[r2SCAN] In (Cmcm): EFG tensor eigenvalue V_zz for In = -5.58 ×10²¹ V/m², EFG asymmetry parameter η at the In site = 0.13, In quadrupolar coupling magnitude = 104 MHz, highest In NQR frequency = 17.3 MHz [experiment: In (I4/mmm): quadrupole coupling 45.24 MHz (for In, for ¹¹⁵In, at 4.2 K, by nuclear quadrupole resonance, on a polycrystal)]
[r2SCAN] CaRhSn₂ (Cmcm): EFG tensor eigenvalue V_zz for Ca = -2.49 ×10²¹ V/m², EFG asymmetry parameter η at the Ca site = 0.85, Ca quadrupolar coupling magnitude = 2.46 MHz, highest Ca NQR frequency = 0.486 MHz, EFG tensor eigenvalue V_zz for Rh = -4.23 ×10²¹ V/m², EFG asymmetry parameter η at the Rh site = 0.72
[r2SCAN] Ba5Ga2Al3Sn (P-6m2): EFG tensor eigenvalue V_zz for Ga = -2.39 ×10²¹ V/m², EFG asymmetry parameter η at the Ga site = 0.00, Ga quadrupolar coupling magnitude = 9.88 MHz, highest Ga NQR frequency = 4.94 MHz, EFG tensor eigenvalue V_zz for Al = -1.10 ×10²¹ V/m², EFG asymmetry parameter η at the Al site = 0.58
[r2SCAN] Li₄Zn(NH₂)₆ (C222₁): EFG tensor eigenvalue V_zz for Zn = -1.70 ×10²¹ V/m², EFG asymmetry parameter η at the Zn site = 0.17, Zn quadrupolar coupling magnitude = 5.02 MHz, highest Zn NQR frequency = 1.50 MHz
[r2SCAN] Ba₄MgIn₂ (R3̄m): EFG tensor eigenvalue V_zz for Mg = 0.02 ×10²¹ V/m², EFG tensor eigenvalue V_zz for In = 0.12 ×10²¹ V/m², EFG asymmetry parameter η at the In site = 0.00, In quadrupolar coupling magnitude = 2.28 MHz, highest In NQR frequency = 0.380 MHz
[r2SCAN] cubic Laves phase PuCo₂: EFG tensor eigenvalue V_zz for Pu = 0.00 ×10²¹ V/m², EFG tensor eigenvalue V_zz for Co = -3.96 ×10²¹ V/m², EFG asymmetry parameter η at the Co site = 0.00, Co quadrupolar coupling magnitude = 40.2 MHz, highest Co NQR frequency = 8.61 MHz
[r2SCAN+rVV10] Rb₂Pb₂USe₆ (C2/m): EFG tensor eigenvalue V_zz for U = 6.21 ×10²¹ V/m², EFG asymmetry parameter η at the U site = 0.56
[r2SCAN] SrGa₄O₇ (Pmn2₁): EFG tensor eigenvalue V_zz for Sr = 3.87 ×10²¹ V/m², EFG asymmetry parameter η at the Sr site = 0.57, Sr quadrupolar coupling magnitude = 28.5 MHz, highest Sr NQR frequency = 4.62 MHz